GLLB-SC run on Mg2BaSb2 (P-3m1, no. 164) finished: reciprocal of the direction-averaged inverse hole effective mass = 0.275 m_e
r2SCAN meta-GGA run on ThYSb2 (R-3m, no. 166) finished: net magnetic moment μ = 0.0 μB per atom
DFT (PBE) run on VRb2F6 (I4/mmm, no. 139) finished: net magnetic moment μ = 0.1 μB per atom
optB88-vdW run on delta′-LiAl3 (Pm-3m) finished: DOS near EF (about ±0.4 eV) = 0.327 states/eV per atom
rigid-ion Morse (force field) run on MgZnO2 (R-3m), -0.8% uniaxial strain along [1-100] finished: frequency of the lowest Γ-point optical mode (negative values denote imaginary frequencies) = 194.4 cm⁻¹
r²SCAN+rVV10 run on SnC2SbH7 (R3m, no. 160) finished: V/N = 14 Å3/atom
HSE06 hybrid DFT run on SrAlSiH (P3m1) finished: computed Eg = 1.1 eV; vs lab value: band gap 0.63 eV (powder, optical absorption)
r²SCAN+rVV10 run on Ga4FeAs4Se (Cm, no. 8) finished: net magnetic moment μ = 0.0 μB per atom
r2SCAN meta-GGA run on B2 RuHf (Pm-3m, no. 221) finished: theoretical density = 13.77 g/cm3, formation energy with respect to competing phases = -289 meV/atom, energy of cohesion = 7.19 eV atom⁻¹, D(EF) = 0.17 per eV per atom
r²SCAN+rVV10 run on Re2TaTe3 (Pm, no. 6) finished: theoretical density = 9.46 g/cm3, energy of cohesion = 5.51 eV atom⁻¹
r²SCAN+rVV10, averaged at 300 K run on ZnNaAs (Pnma, no. 62) finished: avg. mh* = 0.70 m_e
DFT (PBEsol) run on AlGa3P4 (P-43m) finished: formation enthalpy = -0.4 eV atom⁻¹
PBE0 run on GaSb-I, uniaxially strained by +1.5% along [111] finished: computed Eg = 1.4 eV; vs lab value: unstrained GaSb (F-43m): band gap 0.67 eV (298 K)
DFT (PBE) run on WBi2O6 (Aea2, no. 41) finished: formation enthalpy = -1.7 eV atom⁻¹; vs lab value: WBi2O6 (Pca21): formation enthalpy -1441 kJ/mol (oxide-melt solution calorimetry)
r2SCAN meta-GGA run on InAu2Ca3 (P4/mmm, no. 123) finished: theoretical density = 6.95 g/cm3, formation energy with respect to competing phases = 28 meV/atom, energy of cohesion = 3.31 eV atom⁻¹, D(EF) = 0.53 per eV per atom
PBE+D3(BJ) run on InBiSe3 (R3m, no. 160), sheet, layer number N = 1 finished: energy of cleavage = 0.4 J m⁻²
r2SCAN meta-GGA run on Ir2Al3 (P-3m1) finished: net magnetic moment μ = 0.0 μB per atom
mBJ run on ZnCaO2 (I41/amd, no. 141) finished: computed Eg = 4.3 eV
r2SCAN meta-GGA run on KMn2CuP2 (P4/nmm) finished: net magnetic moment μ = 0.0 μB per atom
DFT (PBEsol) run on Al2Pd2Ca (I4/mmm, no. 139) finished: net magnetic moment μ = 0.0 μB per atom
r2SCAN meta-GGA run on Cu2Sc (I4/mmm, no. 139) finished: ρph(300 K) in the ab plane = 11.97 micro-ohm cm, ρc (phonon-limited, 300 K) = 14.57 micro-ohm cm, dimensionless electron–phonon coupling λel-ph = 0.226, electronic MFP λe (T = 300 K) = 11.74 nm
PET-OMAD-S (machine-learned potential) run on Ag2Au5 (R-3m, no. 166), (0001)-plane biaxial strain: -1.5% finished: strain energy = 4.565 meV/atom, avg. in-plane stress (+ = tension) = -3.086 GPa
DFT (PBE) run on AlB2-type YB2 finished: formation enthalpy = -0.6 eV atom⁻¹
r2SCAN meta-GGA run on VP (P63/mmc, no. 194), with the lattice vectors of TiP finished: mean nearest-neighbour distance = 2.466 Å, mean distance d_avg of the 6 nearest atoms from the V site = 2.493 Å